Within PET-OMAD-S (machine-learned potential), LiMgAs (space group F-43m) is found to have a softest optical mode frequency at q = 0 (negative if unstable) of 243.7 cm⁻¹, a linear CTE α_avg (300 K) of 15.56 ppm/K, a Gruneisen gamma at 300 K of 1.187, a constant-pressure heat capacity at 300 K of 68.43 J/(mol K) and an entropy (298.15 K) of 81.66 J/(mol K).

ZrOTe (space group P4/nmm) was studied in r²SCAN, where its softest optical mode frequency at q = 0 (negative if unstable) equals 69.82 cm⁻¹, its linear CTE α_avg (300 K) equals 13.87 ppm/K, its Gruneisen gamma at 300 K equals 0.558, its constant-pressure heat capacity at 300 K equals 65.37 J/(mol K) and its entropy (298.15 K) equals 86.85 J/(mol K).

Within PET-OMAD-S (machine-learned potential), Sc₄InN₅ (space group I4/m) is found to have a softest optical mode frequency at q = 0 (negative if unstable) of 167.6 cm⁻¹, a linear CTE α_avg (300 K) of 8.627 ppm/K, a linear thermal expansivity normal to the c-axis at 300 K of 8.611 ppm/K, a linear thermal expansion coefficient parallel to the c axis at 300 K of 8.660 ppm/K, a Gruneisen gamma at 300 K of 1.807 and a constant-pressure heat capacity at 300 K of 196.8 J/(mol K).

hcp ruthenium (Ru) was studied in PET-OMAD-S (machine-learned potential), where its softest optical mode frequency at q = 0 (negative if unstable) equals 207.0 cm⁻¹, its linear CTE α_avg (300 K) equals 5.767 ppm/K, its linear thermal expansivity normal to the c-axis at 300 K equals 3.927 ppm/K, its linear thermal expansion coefficient parallel to the c axis at 300 K equals 9.448 ppm/K, its Gruneisen gamma at 300 K equals 1.966 and its constant-pressure heat capacity at 300 K equals 23.18 J/(mol K). In the lab, it shows a linear thermal expansion coefficient of 6.4 10⁻⁶/K (hcp), a linear thermal expansion coefficient of 6.7 10⁻⁶/K (hcp, in the basal plane, 300 K), a linear thermal expansion coefficient of 8.8 10⁻⁶/K (hexagonal, along c, 323 K) and a heat capacity of 24.1 J/(mol K) (293 K).

Within PET-OMAD-S (machine-learned potential), BaMgSi (space group Pnma) is found to have a softest optical mode frequency at q = 0 (negative if unstable) of 60.07 cm⁻¹, a linear CTE α_avg (300 K) of 14.37 ppm/K, a Gruneisen gamma at 300 K of 1.012, a constant-pressure heat capacity at 300 K of 71.73 J/(mol K) and an entropy (298.15 K) of 106.86 J/(mol K).

Within GGA-PBEsol, ScAlN₂ (space group Cmmm) is found to have a softest optical mode frequency at q = 0 (negative if unstable) of 149.7 cm⁻¹, a linear CTE α_avg (300 K) of 10.28 ppm/K, a Gruneisen gamma at 300 K of 2.273, a constant-pressure heat capacity at 300 K of 74.64 J/(mol K) and an entropy (298.15 K) of 59.56 J/(mol K).

Sc2S3 (space group C2/m) was studied in PET-OMAD-S (machine-learned potential), where its softest optical mode frequency at q = 0 (negative if unstable) equals 127.6 cm⁻¹, its linear CTE α_avg (300 K) equals 10.89 ppm/K, its Gruneisen gamma at 300 K equals 1.054, its constant-pressure heat capacity at 300 K equals 113.40 J/(mol K) and its entropy (298.15 K) equals 129.25 J/(mol K). When Sc2S3 (Fddd) is measured, the standard entropy is 29.5 cal/(mol K) (298 K).

Within GGA-PBEsol, SnSi5 (space group Imm2) is found to have a softest optical mode frequency at q = 0 (negative if unstable) of 84.73 cm⁻¹, a linear CTE α_avg (300 K) of 2.932 ppm/K, a Gruneisen gamma at 300 K of 0.458, a constant-pressure heat capacity at 300 K of 125.22 J/(mol K) and an entropy (298.15 K) of 141.42 J/(mol K).

α-osmium tetraphosphide (OsP4) (space group P2₁/c) was studied in GGA-PBEsol, where its softest optical mode frequency at q = 0 (negative if unstable) equals 144.3 cm⁻¹, its linear CTE α_avg (300 K) equals 4.723 ppm/K, its Gruneisen gamma at 300 K equals 1.178, its constant-pressure heat capacity at 300 K equals 101.05 J/(mol K) and its entropy (298.15 K) equals 96.10 J/(mol K).

InGaPSb (space group P222₁) was studied in r²SCAN, where its softest optical mode frequency at q = 0 (negative if unstable) equals 53.72 cm⁻¹, its linear CTE α_avg (300 K) equals 5.718 ppm/K, its Gruneisen gamma at 300 K equals 0.715, its constant-pressure heat capacity at 300 K equals 93.40 J/(mol K) and its entropy (298.15 K) equals 141.24 J/(mol K).

In2PSb (space group C2/m) was studied in PET-OMAD-S (machine-learned potential), where its softest optical mode frequency at q = 0 (negative if unstable) equals 72.06 cm⁻¹, its linear CTE α_avg (300 K) equals 20.28 ppm/K, its Gruneisen gamma at 300 K equals 2.189, its constant-pressure heat capacity at 300 K equals 100.68 J/(mol K) and its entropy (298.15 K) equals 177.52 J/(mol K).

tetragonal zirconia (ZrO2) (at p = 15 GPa) was studied in r²SCAN, where its softest optical mode frequency at q = 0 (negative if unstable) equals 162.4 cm⁻¹, its linear CTE α_avg (300 K) equals 6.378 ppm/K, its linear thermal expansivity normal to the c-axis at 300 K equals 5.973 ppm/K, its linear thermal expansion coefficient parallel to the c axis at 300 K equals 7.188 ppm/K, its Gruneisen gamma at 300 K equals 1.764 and its constant-pressure heat capacity at 300 K equals 54.66 J/(mol K). Experiment gives ZrO2 (tetragonal (Y-TZP), P42/nmc) at ambient pressure a linear thermal expansion coefficient of 10 10⁻⁶/K (ceramic, yttria-stabilised). Experiment gives ZrO2 (tetragonal, P42/nmc) at ambient pressure a linear thermal expansion coefficient of 11.4 10⁻⁶/K (along c, yttria-stabilised) and a heat capacity of 51.6 J/(mol K) (ceramic, 298 K).

Within GGA-PBEsol, tellurium dioxide (TeO2) (space group P2₁2₁2₁) is found to have a softest optical mode frequency at q = 0 (negative if unstable) of 57.80 cm⁻¹, a linear CTE α_avg (300 K) of 12.62 ppm/K, a Gruneisen gamma at 300 K of 0.424, a constant-pressure heat capacity at 300 K of 59.70 J/(mol K) and an entropy (298.15 K) of 72.12 J/(mol K). When TeO2 (P41212) is measured, the heat capacity is 16 cal/(mol K) (298 K) and the standard entropy is 17.7 cal/(mol K) (298 K). When TeO2 (P43212) is measured, the Grüneisen parameter is 0.9 (295 K, from thermal expansion and heat capacity). When TeO2 (amorphous) is measured, the linear thermal expansion coefficient is 15.5 10⁻⁶/K (glass, below glass transition).

Within r²SCAN, marcasite-type iron diselenide (FeSe2) (at p = 4 GPa) is found to have a softest optical mode frequency at q = 0 (negative if unstable) of 155.2 cm⁻¹, a linear CTE α_avg (300 K) of 7.766 ppm/K, a Gruneisen gamma at 300 K of 1.449, a constant-pressure heat capacity at 300 K of 67.83 J/(mol K) and an entropy (298.15 K) of 74.64 J/(mol K). As measured, FeSe2 (Pnnm) at ambient pressure has a standard entropy of 86.82 J/(mol K) (298 K). As measured, FeSe2 (marcasite, Pnnm) at ambient pressure has a heat capacity of 72.96 J/(mol K) (298.68 K).

HfZrB₂ (space group P4/mmm) was studied in GGA-PBEsol, where its softest optical mode frequency at q = 0 (negative if unstable) equals 141.2 cm⁻¹, its linear CTE α_avg (300 K) equals 5.754 ppm/K, its linear thermal expansivity normal to the c-axis at 300 K equals 5.815 ppm/K, its linear thermal expansion coefficient parallel to the c axis at 300 K equals 5.632 ppm/K, its Gruneisen gamma at 300 K equals 1.265 and its constant-pressure heat capacity at 300 K equals 82.20 J/(mol K).

Within PET-OMAD-S (machine-learned potential), MgY₂Ag (space group Fm3̄m) is found to have a softest optical mode frequency at q = 0 (negative if unstable) of 75.33 cm⁻¹, a linear CTE α_avg (300 K) of 16.88 ppm/K, a Gruneisen gamma at 300 K of 1.657, a constant-pressure heat capacity at 300 K of 98.64 J/(mol K) and an entropy (298.15 K) of 169.64 J/(mol K).

chalcopyrite BeSiAs₂ (space group I4̄2d) was studied in r²SCAN, where its softest optical mode frequency at q = 0 (negative if unstable) equals 128.4 cm⁻¹, its linear CTE α_avg (300 K) equals 5.073 ppm/K, its Gruneisen gamma at 300 K equals 0.719, its constant-pressure heat capacity at 300 K equals 81.76 J/(mol K) and its entropy (298.15 K) equals 89.92 J/(mol K).

HfO2 (space group P42/nmc) was studied in PET-OMAD-S (machine-learned potential), where its softest optical mode frequency at q = 0 (negative if unstable) equals 87.48 cm⁻¹, its linear CTE α_avg (300 K) equals 11.15 ppm/K, its linear thermal expansivity normal to the c-axis at 300 K equals 9.321 ppm/K, its linear thermal expansion coefficient parallel to the c axis at 300 K equals 14.81 ppm/K, its Gruneisen gamma at 300 K equals 2.011 and its constant-pressure heat capacity at 300 K equals 58.62 J/(mol K). As measured, HfO2 (P21/c) has a linear thermal expansion coefficient of 5.27 10⁻⁶/K (295 K, compiled room-temperature measurements). As measured, HfO2 (monoclinic, P21/c) has a linear thermal expansion coefficient of 6.4 10⁻⁶/K (ceramic, mean up to the stated temperature) and a linear thermal expansion coefficient of 6.45 10⁻⁶/K (298 to 1973 K). As measured, HfO2 (phase not stated) has a heat capacity of 59.9 J/(mol K) (296.34 K).

Within GGA-PBEsol, HfAuAl (space group F4̄3m) is found to have a softest optical mode frequency at q = 0 (negative if unstable) of 163.2 cm⁻¹, a linear CTE α_avg (300 K) of 7.264 ppm/K, a Gruneisen gamma at 300 K of 1.530, a constant-pressure heat capacity at 300 K of 70.71 J/(mol K), an entropy (298.15 K) of 100.50 J/(mol K) and a double refraction (ne − no) of 0.000.

InAlO₂ (space group P6₃/mmc) was studied in PET-OMAD-S (machine-learned potential), where its softest optical mode frequency at q = 0 (negative if unstable) equals 45.25 cm⁻¹, its linear CTE α_avg (300 K) equals 7.679 ppm/K, its linear thermal expansivity normal to the c-axis at 300 K equals 6.878 ppm/K, its linear thermal expansion coefficient parallel to the c axis at 300 K equals 9.283 ppm/K, its Gruneisen gamma at 300 K equals 1.369 and its constant-pressure heat capacity at 300 K equals 76.88 J/(mol K).

Within GGA-PBEsol, HfZr₃CN₃ (space group Pm3̄m) is found to have a softest optical mode frequency at q = 0 (negative if unstable) of 168.9 cm⁻¹, a linear CTE α_avg (300 K) of 5.945 ppm/K, a Gruneisen gamma at 300 K of 1.752, a constant-pressure heat capacity at 300 K of 157.36 J/(mol K) and an entropy (298.15 K) of 149.04 J/(mol K).

Ga₂Al₂As₃Bi (space group Cmm2) was studied in GGA-PBEsol, where its softest optical mode frequency at q = 0 (negative if unstable) equals 52.37 cm⁻¹, its linear CTE α_avg (300 K) equals 4.608 ppm/K, its Gruneisen gamma at 300 K equals 0.552, its constant-pressure heat capacity at 300 K equals 184.40 J/(mol K) and its entropy (298.15 K) equals 271.52 J/(mol K).

Zr₂N₂O (space group I4/mmm) was studied in GGA-PBEsol, where its softest optical mode frequency at q = 0 (negative if unstable) equals 164.4 cm⁻¹, its average high-frequency dielectric constant equals 5.914, its constant-pressure heat capacity at 300 K equals 93.30 J/(mol K), its entropy (298.15 K) equals 94.45 J/(mol K) and its long-wavelength index of refraction (isotropic average) equals 2.432.

Within r²SCAN, In₄PAs₃ (space group Pm) is found to have a softest optical mode frequency at q = 0 (negative if unstable) of 43.19 cm⁻¹, a linear CTE α_avg (300 K) of 5.413 ppm/K, a Gruneisen gamma at 300 K of 0.693, a constant-pressure heat capacity at 300 K of 188.40 J/(mol K) and an entropy (298.15 K) of 292.00 J/(mol K).

Sc₅AlN₆ (space group P2/m) was studied in GGA-PBEsol, where its softest optical mode frequency at q = 0 (negative if unstable) equals 177.1 cm⁻¹, its linear CTE α_avg (300 K) equals 8.292 ppm/K, its Gruneisen gamma at 300 K equals 1.869, its constant-pressure heat capacity at 300 K equals 227.6 J/(mol K) and its entropy (298.15 K) equals 181.1 J/(mol K).

Within r²SCAN, nickel monoaluminide (NiAl) (space group C2/m) is found to have a softest optical mode frequency at q = 0 (negative if unstable) of 156.0 cm⁻¹, a linear CTE α_avg (300 K) of 10.40 ppm/K, a Gruneisen gamma at 300 K of 1.697, a constant-pressure heat capacity at 300 K of 45.10 J/(mol K) and an entropy (298.15 K) of 48.18 J/(mol K). Experimentally, NiAl (Pm-3m) has a linear thermal expansion coefficient of 14.5 10⁻⁶/K (mean up to 600 C) and a heat capacity of 45.9 J/(mol K) (300 K). Experimentally, NiAl (cubic, Pm-3m) has a standard entropy of 54.1 J/(mol K) (298 K).

Within r²SCAN, yttrium(III) selenide (Y2Se3) (space group C2/m) is found to have a softest optical mode frequency at q = 0 (negative if unstable) of 77.18 cm⁻¹, a linear CTE α_avg (300 K) of 10.31 ppm/K, a Gruneisen gamma at 300 K of 0.998, a constant-pressure heat capacity at 300 K of 120.85 J/(mol K) and an entropy (298.15 K) of 186.30 J/(mol K).

Ba2CaSe3 (space group P-3m1) was studied in PET-OMAD-S (machine-learned potential), where its softest optical mode frequency at q = 0 (negative if unstable) equals 64.18 cm⁻¹, its linear CTE α_avg (300 K) equals 14.79 ppm/K, its linear thermal expansivity normal to the c-axis at 300 K equals 21.51 ppm/K, its linear thermal expansion coefficient parallel to the c axis at 300 K equals 1.358 ppm/K, its Gruneisen gamma at 300 K equals 1.445 and its constant-pressure heat capacity at 300 K equals 148.74 J/(mol K).

LiIrGa₂ (space group Fm3̄m) was studied in GGA-PBEsol, where its softest optical mode frequency at q = 0 (negative if unstable) equals 149.2 cm⁻¹, its linear CTE α_avg (300 K) equals 12.81 ppm/K, its Gruneisen gamma at 300 K equals 1.915, its constant-pressure heat capacity at 300 K equals 94.08 J/(mol K) and its entropy (298.15 K) equals 132.12 J/(mol K).

Within r²SCAN, ScRhTe (space group F4̄3m) is found to have a softest optical mode frequency at q = 0 (negative if unstable) of 167.5 cm⁻¹, a linear CTE α_avg (300 K) of 9.649 ppm/K, a Gruneisen gamma at 300 K of 1.843, a constant-pressure heat capacity at 300 K of 71.76 J/(mol K) and an entropy (298.15 K) of 98.73 J/(mol K).

ScNi2Si2 (space group I4/mmm) was studied in GGA-PBEsol, where its softest optical mode frequency at q = 0 (negative if unstable) equals 172.8 cm⁻¹, its linear CTE α_avg (300 K) equals 9.897 ppm/K, its Gruneisen gamma at 300 K equals 1.690, its constant-pressure heat capacity at 300 K equals 112.50 J/(mol K) and its entropy (298.15 K) equals 123.65 J/(mol K).

scandium vanadate (ScVO4) (space group Cmcm) was studied in r²SCAN, where its softest optical mode frequency at q = 0 (negative if unstable) equals 142.1 cm⁻¹, its linear CTE α_avg (300 K) equals 4.962 ppm/K, its Gruneisen gamma at 300 K equals 0.551, its constant-pressure heat capacity at 300 K equals 108.78 J/(mol K) and its entropy (298.15 K) equals 104.28 J/(mol K). As measured, ScVO4 (zircon, I41/amd) has a linear thermal expansion coefficient of 3.9 10⁻⁶/K (along a, 293 to 1473 K, high-temperature XRD).